Compound  Space group  System  Functional  Average volume per atom [Å³/atom]  experimental value
BaGe2NiPt  #119  -  DFT (r2SCAN)  21.5  -
NbMo3SSe7  P3m1  +1.6% biaxial strain in the (0001) plane  rVV10  21.9  -
Lu3O12Ti4  #62  -  r2SCAN+U  11.2  -
Ge3Rh4Sb  #6  -  DFT (r2SCAN)  16.1  -
CaGa3Rh  #107  -  DFT (r2SCAN)  19.1  -
SnSi7C2Ge6  R3m  +1.6% biaxial strain in the (0001) plane  DFT (PBEsol)  19.6  -
CoHfPtRh  #47  -  DFT (r2SCAN)  14.9  -
ordered GaP0.8Sb0.2  #160  P = 3 GPa  DFT (PBEsol)  20.9  -
ordered Cd0.5Zn0.5PbO2  #44  P = 7.5 GPa  DFT (r2SCAN)  15.2  -
Mg2As2O7  P21  -  DFT (r2SCAN)  11.9  Mg2As2O7 (C2/m): volume 11.77 Å³/atom (diffraction)
Zr4S2Se5Te  P3m1  -1% biaxial strain in the (0001) plane  rev-vdW-DF2  24.6  -
RuTi3  #63  -  rVV10  15.9  -
As4La2Pd3Rh  #115  -  DFT (r2SCAN)  19.4  -
Ca2CuZn6  #164  -  DFT (r2SCAN)  17.9  -
Ba4FeO8Ta  #65  -  r2SCAN+U  15.8  -
Cl8IrLi2Na  #2  -  r2SCAN+rVV10  22.4  -